First-principles data

Within r2SCAN+rVV10, Si2B11O10S7 in P-1 is found to have a total magnetic moment per atom of 0.00 Bohr magnetons per atom.
FeCrCl4 in P21212 was studied in r2SCAN+U+rVV10, where its volume per atom equals 21.4 Å^3/atom.
Within r2SCAN+rVV10, thorutite (Ti2ThO6) (remark: without LO-TO splitting) is found to have a top zone-centre optical mode of 769 cm-1. Experiment gives it a highest zone-centre phonon of 765 cm⁻¹ (brannerite (monoclinic), ceramic, Raman spectroscopy).
NbVO5 in Cc was studied in r2SCAN meta-GGA, where its theoretical bandgap equals 2.66 eV.